NiRaNaGe in Cmcm, #63 by r2SCAN meta-GGA → α_sol (flat surface) 43 %, LSPR quality factor −ε′/ε″ (λ = 633 nm) 0.61, reflectance at 633 nm 54 %, luminous transmittance in daylight (10 nm film) 56 %, variation of reflectance R with polarisation at 633 nm 4 points, imaginary part of the interband dielectric function averaged over 800–2500 nm 27.2
NdCsO2 in P63/mmc, #194 by DFT (PBE) → volume 20.6 A^3/atom; vs experiment: volume 20.03 Å³/atom (diffraction)
ThGdTe6 in Amm2, #38 by r²SCAN+rVV10 → volume 31.0 A^3/atom
GaIrSc in Pnma, #62 by DFT (PBE) → density ρ 9.82 g/cm^3, energy relative to competing phases -61 meV/atom, energy of cohesion 5.54 eV atom⁻¹, electronic density of states at the Fermi level N(EF) 0.55 per eV per atom